Measured properties

Ba4Cu3Ge20 (Pm-3n, 54 atoms per cell, diffraction) | experimental | cell volume V 1217 Å³
BaMn2Sb2 (I4/mmm, Z = 2, single crystal, 6 K, single-crystal neutron diffraction) | experimental | cell volume V 275.2 Å³
CrTe (P63/mmc, Z = 2, 295 K, X-ray diffraction) | experimental | cell volume V 84.49 Å³
LiNa2(NH2)3 (P42/m, Z = 4, powder, X-ray diffraction) | experimental | cell volume V 439.1 Å³
NiAl2O4 (Fd-3m, Z = 8, powder X-ray diffraction) | experimental | cell volume V 515.5 Å³
Tm (hcp, P63/mmc, 2 atoms per cell, 298 K) | experimental | cell volume V 60.16 Å³
RbNiF3 (hexagonal, P63/mmc, 30 atoms per cell, 298 K) | experimental | cell volume V 423.1 Å³
NaHoSe2 (α-NaFeO2 type, R-3m, 12 atoms per cell, hexagonal axes) | experimental | cell volume V 304.3 Å³